ReNF in P2₁/c by DFT (r2SCAN) => bulk modulus 206 GPa
Rh-Ga compound RhGa₃ in Pm3̄m by DFT-PBEsol => volume 14.6 Å³/atom; vs lab value: RhGa3 (Cmc21): volume 15.56 Å³/atom (diffraction)
lithium nickel tin oxide Li₄Ni₃SnO₈ in C2/m by r²SCAN+U => calculated band gap 0.36 eV
antifluorite Rb₂Se in Fm3̄m, -0.75% (001) biaxial strain by DFT-PBEsol => calculated band gap 1.82 eV
NaAlTe2 in I4/mcm by DFT-PBE => formation energy -0.68 eV/atom
zinc-blende SnC in F4̄3m by GW (G0W0 from PBEsol) => calculated band gap 1.28 eV
delta-HAlO₂ in Pmn2₁, +1.5% (001) biaxial strain by r²SCAN+rVV10 => mean electron effective mass 0.39 m_e
Ge3Si in P3m1, -1.5% biaxial strain in the (0001) plane by PBE+D3(BJ) (remark: doubtful: the gap is so narrow that the bands may be crossed or inverted) => calculated smallest direct gap 0.195 eV
yttrium protactinium aluminum carbide YPaAl₂C₃ in P2/m by DFT (r2SCAN) => formation energy -0.47 eV/atom
Ni₃Te₂S₂ in R3̄m by DFT (r2SCAN) => volume 18.1 Å³/atom
NOCl₂ in P2₁ by PBE+D3 => net magnetic moment 0.00 μB/atom
radium silver oxide RaAgO₂ in P4/mmm by DFT (r2SCAN) => energy to give off O2 1.24 eV per molecule, mass that the first step gives off as O2 1.5 %
half-Heusler NiScSb in F4̄3m, +1.2% [001] uniaxial strain by DFT-PBEsol => lowest optical phonon at the zone centre (negative if imaginary) 199.1 cm⁻¹, mean lattice thermal conductivity at 300 K 14.06 W/(m K), lattice thermal conductivity across the c axis at 300 K 14.32 W/(m K), lattice thermal conductivity along the c axis at 300 K 13.54 W/(m K), mean lattice thermal conductivity at 300 K with a single isotope of each element 14.51 W/(m K); vs lab value: unstrained NiScSb (F-43m): thermal conductivity 8.1 W/(m K) (295 K, measured total)
ordered Sn₀.₁Ge₀.₁Si₀.₈ in R3m, +1.5% biaxial strain parallel to (0001), zero out-of-plane strain by hybrid DFT (HSE06) (remark: doubtful: the step to a band edge, which was taken from another method's bands, may not hold here) => calculated smallest direct gap 0.869 eV
CrMnP2S6 in C2 by hybrid DFT (HSE06) => net magnetic moment 0.80 μB/atom
Re-Al compound ReAl in P4/nmm, treated as non-magnetic by DFT (r2SCAN) => volume 14.1 Å³/atom
NbVCB in P3m1, in the VNbCN lattice by DFT-PBE => calculated band gap 0.00 eV
LiSmO2 in Pnma by DFT-PBEsol => density 6.73 g/cm³; vs lab value: LiSmO2 (δ, P21/c): density 6.64 g/cm³ (powder, from unit cell)
Mn₅GeO₈ in C2 by DFT (r2SCAN) => volume 11.2 Å³/atom
L12 ZrIr3 in Pm-3m by DFT (r2SCAN) => density of states within about 0.2 eV of the Fermi level 0.631 states/eV per atom, mean Fermi velocity 5.380 10⁵ m/s
Cs₂SeCl₆ in Fm3̄m by DFT-PBE => calculated band gap 2.63 eV
BaAl2O4 in P6322 by DFT (r2SCAN) => density 4.07 g/cm³, cohesive energy 6.26 eV/atom; vs lab value: BaAl2O4 (P63): density 3.99 g/cm³
LiFe2F6 in P42/mnm by DFT (r2SCAN) => density 3.92 g/cm³, cohesive energy 4.51 eV/atom
rock-salt PbSe in Fm-3m by r²SCAN+rVV10 => volume 29.1 Å³/atom; vs lab value: volume 28.67 Å³/atom (298 K, diffraction)